Computed values

formula  space group  case  lab value  functional  remark  result
triclinic Co₃Fe₃Ga₆Zr  P1̄, no. 2  -  -  DFT-r2SCAN  -  Zr 4d projected DOS at the Fermi level (states/eV per Zr atom) 0.93; Fe 3d projected DOS at the Fermi level (states/eV per Fe atom) 0.71; Co 3d projected DOS at the Fermi level (states/eV per Co atom) 0.65; Ga 4s projected DOS at the Fermi level (states/eV per Ga atom) 0.035; Ga 4p projected DOS at the Fermi level (states/eV per Ga atom) 0.25
Hf2Au2In  P42/mnm  -  -  DFT-r2SCAN  -  R at λ = 450 nm 52 %; R at λ = 550 nm 55 %; R at λ = 633 nm 57 %; R at λ = 650 nm 58 %
orthorhombic In₃O₇V  Cmcm, no. 63  electrons as charge carriers  -  r²SCAN with spin–orbit coupling  -  maximum PF/τ at 300 K 12 ×10¹⁰ W/(m K² s); maximum PF/τ at 600 K 28 ×10¹⁰ W/(m K² s); maximum PF/τ at 900 K 44 ×10¹⁰ W/(m K² s)
tetragonal AsCa₄OP  I4mm, no. 107  -  -  PBEsol on HSE06 bands with spin–orbit coupling  -  direction-averaged μ_e at 300 K 91.06 cm² V⁻¹ s⁻¹; μ_e,ab (300 K) 113.6 cm² V⁻¹ s⁻¹; electron mobility parallel to c at 300 K 45.90 cm² V⁻¹ s⁻¹; 300 K hole mobility μ_p, avg. over crystal directions 32.37 cm² V⁻¹ s⁻¹; μ_h (⊥ c, 300 K) 29.02 cm² V⁻¹ s⁻¹; hole drift mobility μ_p (∥ c, T = 300 K) 39.08 cm² V⁻¹ s⁻¹
monoclinic AgAu₄Sc  C2/m, no. 12  -  -  DFT-r2SCAN  -  Sc 3d projected DOS at the Fermi level (states/eV per Sc atom) 0.78; Ag 4d projected DOS at the Fermi level (states/eV per Ag atom) 0.087; Au 5d projected DOS at the Fermi level (states/eV per Au atom) 0.074
orthorhombic BiCuS₃  Pnma, no. 62  -  -  DFT-r2SCAN  -  avg. Bader charge (Bi) 1.35 e; avg. Bader charge (Cu) 0.53 e; avg. Bader charge (S) -0.63 e
monoclinic gallium sesquioxide  -  electrons as charge carriers  -  HSE06 with spin–orbit coupling  -  S at carrier concentration 1e+18 cm⁻³ and T = 900 K -471 μV/K; S at carrier concentration 1e+19 cm⁻³ and T = 900 K -276 μV/K; S at carrier concentration 1e+20 cm⁻³ and T = 900 K -109 μV/K
orthorhombic CaO₄Ru  Pbcn, no. 60  -  -  DFT-r2SCAN  -  bulk modulus B_0 86 GPa
orthorhombic BeCdSe₂  Pna2₁, no. 33  electrons as charge carriers  -  HSE06 with spin–orbit coupling  -  maximum PF/τ at 300 K 1.8 ×10¹⁰ W/(m K² s); maximum PF/τ at 600 K 4.8 ×10¹⁰ W/(m K² s); maximum PF/τ at 900 K 8.4 ×10¹⁰ W/(m K² s)
tetragonal Bi₂NdNi₂  P4/nmm, no. 129  -  -  DFT-r2SCAN  -  cell volume per atom 21.6 Å³/atom
tetragonal F₁₀K₄Np  I4/m, no. 87  -  -  DFT-HSE06  -  theoretical minimum vertical gap between the valence and conduction bands 0.20 eV
monoclinic Ba₆S₅Te  C2/m, no. 12  -  -  DFT-r2SCAN  -  lowest Γ-point phonon frequency excluding acoustic modes (imaginary reported as negative) 61.86 cm-1; average ε_∞ 4.575; direction-averaged n(0) 2.139
trigonal Cl₉Cr₂K₃Li  P3̄m1, no. 164  -  -  DFT-HSE06  -  theoretical minimum vertical gap between the valence and conduction bands 0.56 eV
orthorhombic Pd₃Rh₃Zr₂  Pmmm, no. 47  -  -  DFT-r2SCAN  -  rigidity modulus 96 GPa; Young's modulus (Y) 248 GPa
hexagonal FLaTe  P6₃/mmc, no. 194  -  -  DFT-HSE06  -  theoretical minimum vertical gap between the valence and conduction bands 1.62 eV
rhombohedral La₆O₁₂Pt  R3̄, no. 148  -  -  DFT-r2SCAN  -  effective density of states in the valence band at 300 K 7.4e+20 cm⁻³; valence-band separation E_v1 − E_v2 within the VBM spin channel 0.27 eV; energy separation between the spin-up and spin-down valence-band maxima 0.17 eV
zinc-blende SiGe  F-43m  vacancy of Ge next to a vacancy of Si, an ordered alloy  -  DFT-HSE06  v_Ge–v_Si can rearrange into a lower defect  M_tot (q = +1) 1 μ_B; M_tot (q = -3) 1 μ_B
Bi2(SO4)3  C2/c  -  Bi2(SO4)3 (phase not stated): density = 5.08 g/cm³  DFT-r2SCAN  -  rigidity modulus 28.4 GPa; Young's modulus (Y) 69.0 GPa; Poisson's coefficient ν 0.21; calculated density 4.83 g/cc; bulk modulus 37.6 GPa; universal anisotropy factor A_U 0.80
tetragonal FeNNi₂Pt  P4/mmm, no. 123  -  -  DFT-r2SCAN  -  ρλ product along the least favorable axis 14.3 ×10⁻¹⁶ Ω m²; degree of spin polarization of the current 2 %
cubic Ge₄Na₃Pt₄  I4̄3m, no. 217  -  -  DFT-r2SCAN  -  Ge NQCC (absolute value) 74.8 MHz; highest Ge NQR frequency 12.5 MHz
cubic double perovskite barium iron molybdenum oxide  -  -2.4% biaxial strain parallel to (110)  -  DFT-r2SCAN  doubtful  strain-induced change in total energy 16.23 meV per atom
triclinic P₃Ru  P1̄, no. 2  -  -  DFT-r2SCAN  -  cell volume per atom 15.3 Å³/atom
trigonal GeSe₃Sn₂  P3m1, no. 156  -  -  SOGGA11  doubtful: differences from other cells or methods may come from unequal k-meshes, smearings or other settings  lowest Γ-point phonon frequency excluding acoustic modes (imaginary reported as negative) 79.50 cm-1
orthorhombic LaPd₄Sb  Cmmm, no. 65  -  -  DFT-r2SCAN  metallic, and in good metals electrons carry most of the heat  B/G 3.30; v_l 4.30 km s⁻¹; transverse elastic wave velocity v_t 2.00 km s⁻¹; mean sound velocity v_m 2.25 km s⁻¹; θ_D 249 K; lower limit of lattice thermal conductivity 0.64 W m⁻¹ K⁻¹
monoclinic Li₃PuSc₂Te₆  C2/m, no. 12  -  -  r²SCAN+rVV10  -  b-axis hole effective mass 0.27 m₀; effective hole mass along a direction 10° from the a axis 0.61 m₀; hole effective mass at 10° from the normal to the ab plane 3.0 m₀
Ge2Se  Cmmm  temperature: 300  -  Boltzmann equation in r²SCAN  -  r2SCAN average phonon linewidth-to-frequency ratio at 300 K 0.8 %; fraction of the phonon thermal conductivity carried by interband tunneling at 300 K (r2SCAN BTE) 1.32 %
MgFe4Al8  I4/mmm  -  -  DFT-r2SCAN  -  rigidity modulus 72.5 GPa; Young's modulus (Y) 178 GPa; Poisson's coefficient ν 0.22; calculated density 4.13 g/cc; bulk modulus 108 GPa; universal anisotropy factor A_U 0.55
monoclinic CdGe₂MgO₆  C2/c, no. 15  -  -  DFT-r2SCAN  -  average volume of magnesium atoms by Bader partitioning 4.9 Å³; average volume of cadmium atoms by Bader partitioning 13.6 Å³; average volume of germanium atoms by Bader partitioning 8.0 Å³; average volume of oxygen atoms by Bader partitioning 14.3 Å³
monoclinic CaFeO₆Si₂  C2/c, no. 15  -  shear modulus = 61.8 GPa (Brillouin scattering)  B3LYP  -  G_iso 37.0 GPa; orientation-averaged Young's modulus 98.4 GPa; isotropic Poisson ratio ν 0.331; C11 182 GPa; C12 69.7 GPa; C13 55.9 GPa
HfO2  -  H migration by the interstitial mechanism, polar orthorhombic, charge +1  -  RPA+ on r²SCAN's orbitals  this method missed its lab check  migration barrier along [0 0 1] 0.93 eV
trigonal Al₃Br₁₂La  P3₁21, no. 152  -  -  r²SCAN+rVV10 shifted to the HSE06 gap  -  ordinary-ray index of refraction at a wavelength of 589 nm 1.75; refractive index n_c at 589 nm 1.74
tetragonal F₅InTl₄  I4, no. 79  -  -  DFT-r2SCAN  -  theoretical spin-orbit-corrected direct band-gap energy 1.73 eV